* Fe1 Pt4 Zn1 [P4/mmm, No. 123], -4.5% (001) biaxial strain: PBEsol (remark: doubtful) shortest center-to-vertex distance in the Zn coordination polyhedron 2.621 Å
* Mg2 S4 Sn1 [I-42m, No. 121]: r2SCAN C33 43.12 GPa, C44 24.79 GPa, νH 0.303, vL (polycrystal) 4.261 km s⁻¹, polycrystalline transverse sound velocity 2.264 km s⁻¹, Debye temperature from elastic constants 256.4 K
* Co1 Ir5 [Amm2, No. 38]: r2SCAN largest spin magnetic moment in an atom-centered sphere 2.13 μB
* CaMgPd2Ge2 [P-3m1]: r2SCAN formation energy -0.69 eV per atom
* Ba2VO4 [I4/mmm]: r2SCAN+U and HSE06 (remark: has imaginary modes) electronic dielectric constant 4.49, refractive index n 2.12, birefringence δ 0.017, reflectivity below the band gap 0.129, electronic polarisability 13.6 Å³ per formula unit, max. polar LO freq. 678 1/cm
* MoRu3P2 [Pmc21]: r2SCAN elastic modulus c44 87.8 GPa, elastic modulus c55 177 GPa, elastic modulus c66 129 GPa
* BaAl4O7 [C2/c]: r2SCAN shear elastic modulus 51 GPa, Young modulus 131 GPa
* alpha-trisilicon tetranitride, C-for-N substitution, Wyckoff site 2a, (x, y, z) = (0, 0, 0.29), atomic chemical potentials minimizing the defect formation energy: r2SCAN with HSE06 band edges formation energy (EF = Eg/2) 1.27 eV
* N1 P1 Sc2(10-10) surface [P6_3/mmc, No. 194], slab: large: learned potential, on a structure that it relaxed and DFT didn't MLIP adsorption energy of O (MLIP-relaxed structure, no DFT relaxation) -1.35 eV
* Hf3TiN4 [I4/mmm]: r2SCAN+SOC DOS within ~0.2 eV of EF 0.346 states/eV per atom
* N8 Na4 Nb3 Ta1 [R-3m, No. 166]: HSE06 calculated E_gap 1.94 eV
* KTa0.5Nb0.5O3/La0.5Bi0.5GaO3 on La0.5Bi0.5GaO3(001): a dielectric-dependent hybrid + SOC valence band offset Ev(first layer) − Ev(second layer) -0.775 eV, calculated band gap of the first layer 3.399 eV, calculated band gap of the second layer 4.082 eV
* Ir1 Ta4 W3 [Pmmm, No. 47]: r2SCAN absorption cross section per unit volume of a small sphere in water from 400 to 700 nm 12 μm²/μm³, absorption cross section per unit volume of a small sphere in water from 700 to 1350 nm 3.6 μm²/μm³
* Mn1 Pt5 [Cmmm, No. 65], -1% (010) biaxial strain: PBEsol lowest ω_opt(Γ) (< 0 if imaginary) 97.27 1/cm
* Li1 S2 U1 [R-3m, No. 166]: r2SCAN modulus of the U atomic spin moment with SO coupling 2.30 μB
* wurtzite aluminium nitride, pair made of a B-for-Al substitution and an O-for-N substitution: HSE06 (remark: shallow levels aren't counted) highest stable charge state 1 e, most negative stable charge state -1 e
* CuF2 [Cmce]: rVV10 Γ-point frequency of the computational cell's topmost phonon branch 513.7 1/cm, maximum local spin moment 0.731 μB [observed: CuF2 (P21/c): ordered moment 0.75 μB (for Cu, at 1.9 K, by neutron diffraction, on a powder)]
* MgPt2Zn [I4/mmm]: r2SCAN absolute value of the nuclear quadrupole coupling constant of zinc 6.51 MHz, frequency of the uppermost Zn NQR line 1.95 MHz
* Fe1 Nb4 Si1 [I422, No. 97]: r2SCAN resistivity × MFP, worst axis 23.3 ×10⁻¹⁶ Ω m²
* Mo1 Re1 S4 [P-6m2, No. 187]: rev-vdW-DF2 formation energy -0.71 eV per atom
* Ca2 Ga1 In8 [P4/mmm, No. 123]: r2SCAN NN In–Ga separation 2.89 Å, dNN(In–In) 3.19 Å, NN Ca–In separation 3.29 Å
* Ga5 Mo1 Ru6 [Immm, No. 71]: r2SCAN color coordinate L* 77, redness (a*) 0.00, CIELAB yellow-blue coordinate b* -2, C* (CIELAB color) 2
* green phase Er-211: PBE formation energy -2.71 eV per atom
* SrCu2(TeO3)2Cl2 [P21], at 600 K: r2SCAN frequency at which the normalised accumulated lattice thermal conductivity for 100 nm crystallites reaches 50% 38 1/cm, frequency at which the normalised accumulated lattice thermal conductivity for 100 nm crystallites reaches 90% 129 1/cm
* HfNI (hafnium nitride iodide) [P4/nmm, No. 129]: HSE06+D3(BJ) lowest ω_opt(Γ) (< 0 if imaginary) 12.61 1/cm
* α-Al (100) on chalcopyrite-type CuPN2 (110), coincidence cell 3: r2SCAN+rVV10 with HSE06 band edges (remark: this method failed a lab check: a barrier's change between two metals on one substrate) electron Schottky barrier 1.79 eV, hole Schottky barrier 1.50 eV
* Pt2 S6 Ta9 [P-62m, No. 189]: r2SCAN (remark: metallic, and in good metals electrons carry most of the heat) B/G 2.66, vl 4.31 km s⁻¹, transverse acoustic velocity 2.16 km s⁻¹, average sound velocity 2.42 km s⁻¹, characteristic Debye temperature Θ 271 K, minimum lattice thermal conductivity 0.68 W m-1 K-1
* Br5 Cl1 Cr1 Cs2 [I4mm, No. 107], -2.4% (001) biaxial strain: HSE06 calculated E_gap 0.00 eV
* ZrRuC [P-62m]: PBEsol lowest ω_opt(Γ) (< 0 if imaginary) 140.1 1/cm
* Ta4Cr [R-3m]: MACE-MPA-0 (machine-learned potential) formation energy 0.05 eV per atom
* InF3 (indium trifluoride) [R-3c, No. 167], Sm-for-In substitution, growth conditions most conducive to defect formation: r2SCAN with HSE06 band edges formation energy (charge +1, Fermi level at VBM) -1.17 eV, formation energy (charge 0, Fermi level at VBM) 0.82 eV
* Ac1 Cu1 P2 Zn1 [P3m1, No. 156]: r2SCAN formation energy -0.84 eV per atom